First-principles data

crystal  symmetry  case  functional  cell volume per atom [A^3/atom]  lab value
calcium metaborate-IV  -  -  DFT (r2SCAN)  8.7  CaB2O4 (Pccn): volume 10.35 Å³/atom (diffraction)
TaCo4Al5  P4/mmm  -0.5% biaxial strain in the (001) plane  DFT (PBEsol)  12.2  -